Calculated properties

compound; symmetry; case; theory; remark; result; lab value
Ga3Al2AsSb4; Cm; (010) surface, 4.3 Å film; SCAN; -; surface electron affinity 3.80 eV; -
In2AlP3; I-4m2; -; PBE; -; hole mass (harmonic mean over directions) 0.202 m_e; -
Ca2Y2S5; Cmcm; -; HSE06; -; theoretical least direct gap 2.83 eV; -
AlBP2; P-4m2; at p = 10 GPa; PBE+D3(BJ); -; mean electron effective mass 0.43 electron masses; -
Fe2Co2Ge; R-3m; transition: Curie; PBE linear response, Monte Carlo; -; Curie temperature by linear response 1226 K; -
Sn2GeSi; P-4m2; +2.4% biaxial strain in the (001) plane; GFN1-xTB (tight binding); -; volume 28.4 Å³ per atom; -
LiVWO6; R3; start: r²SCAN; GW (G0W0@r²SCAN); -; theoretical band gap 4.08 eV; -
Hf2CO; P-3m1; -; SevenNet-0 (machine-learned potential); -; lowest optical phonon at the zone centre (negative if imaginary) 107.1 cm⁻¹; -
TcPt3B (0001) surface; P-3m1; -; r2SCAN; -; surface energy 1.63 J/m²; -
SrPd3B2; P6/mmm; -; r2SCAN; -; net magnetic moment 0.00 μB per atom; -
1T-tin disulfide; -; ε_biax = +1.5% in the (0001) plane; r²SCAN+rVV10; -; theoretical band gap 1.56 eV; SnS2 (P-3m1): band gap = 2.1 eV (n-type)
Cu3Sn; Pm-3m; -; PBEsol; -; volume 13.8 Å³ per atom; Cu3Sn (Cmcm): volume = 14.27 Å³/atom (293 K, diffraction)
NaSbF6 (sodium hexafluoroantimonate); Fm-3m; -1.5% [111] uniaxial strain; r2SCAN; doubtful; "hole mass (harmonic mean over directions) 4.809 m_e; uniaxial stress, positive in tension -0.169 GPa"; -
Na2CdPb; P63/mmc; -; r2SCAN; -; "density 5.30 g/cm³; cohesive energy 1.75 eV/atom; states at Fermi level 0.06 per eV per atom"; -
β-Si3N4; P63/m; -2.4% biaxial strain in the (0001) plane, other dimensions held; r2SCAN; -; static dielectric constant 7.6; unstrained Si3N4 (β, P63/m): static permittivity = 7.9 (ceramic, 298 K)
Ti3CdC; Pm-3m; -; PBEsol; -; formation energy -0.52 eV per atom; -
LiZnP (lithium zinc phosphide); F-43m; -; PET-OMat-S+D3(BJ) (machine-learned potential); -; "lowest optical phonon at the zone centre (negative if imaginary) 247.7 cm⁻¹; mean lattice thermal conductivity at 300 K 12.46 W/(m K); mean lattice thermal conductivity at 300 K with a single isotope of each element 12.87 W/(m K)"; -
CoAl3; P4/mmm; -; PBEsol; -; volume 13.9 Å³ per atom; -
NaCl-type lanthanum monotelluride; -; -; r2SCAN; -; volume 34.2 Å³ per atom; volume = 33.11 Å³/atom (diffraction)
gamma-titanium aluminide; -; at p = 4 GPa; PET-OMAD-S (machine-learned potential); -; "shear modulus (Hill average) 67.42 GPa; Young's modulus (Hill average) 171.4 GPa; elastic constant C11 192.0 GPa; elastic constant C12 69.78 GPa; elastic constant C13 103.3 GPa; elastic constant C33 189.9 GPa"; TiAl (γ, P4/mmm) at ambient pressure: shear modulus = 75.7 GPa (298 K), Young's modulus = 170 GPa (approximate value)
ordered Ga0.5Al0.5N; R3m; -; PET-OMAD-S (machine-learned potential); -; bulk modulus 188 GPa; -
CsCuSe4; P-1; -; r2SCAN; -; net magnetic moment 0.00 μB per atom; -
Mn3ThN4; I-42m; -; r2SCAN; -; volume 11.9 Å³ per atom; -
MgMoO4 (magnesium molybdate); I41/amd; -; r2SCAN; -; theoretical band gap 4.12 eV; MgMoO4 (C2/m): optical gap = 4.97 eV (the energy at which the edge's Urbach tails converge, from 100 to 500 K, by optical absorption, on a single crystal)
RbLuF4; Cmcm; -; r2SCAN; -; theoretical least direct gap 6.22 eV; -
AgNdSe2; P-421m; -; r²SCAN+rVV10; -; "density 6.50 g/cm³; energy above competing phases 28 meV/atom"; -
Pt3SeS5; R3; 2D slab, number of layers: 1; MACE-MPA-0+D3(BJ) (machine-learned potential); -; cleavage energy 0.68 J/m²; -
Sn3SSe5; -; 2D slab; r²SCAN+SOC; -; hole mass (harmonic mean over directions) 0.445 m_e; -
Y2Ti2O5Se2; I4/mmm; -; HSE06; -; theoretical band gap 1.30 eV; -
InGaAlN3; P3m1; ε_biax = -2.4% in the (0001) plane; PET-MAD-S 1.6+D3(BJ) (machine-learned potential); -; volume 11.8 Å³ per atom; -
triclinic MoO3·H2O; -; -; r²SCAN+rVV10; -; static dielectric constant 9.9; -
ordered Mg0.5Hg0.5S; P-4m2; ε_biax = -1% in the (001) plane; PBEsol; -; "lowest optical phonon at the zone centre (negative if imaginary) 50.56 cm⁻¹; mean lattice thermal conductivity at 300 K 2.618 W/(m K); lattice thermal conductivity across the c axis at 300 K 3.161 W/(m K); lattice thermal conductivity along the c axis at 300 K 1.532 W/(m K); mean lattice thermal conductivity at 300 K with a single isotope of each element 2.646 W/(m K)"; -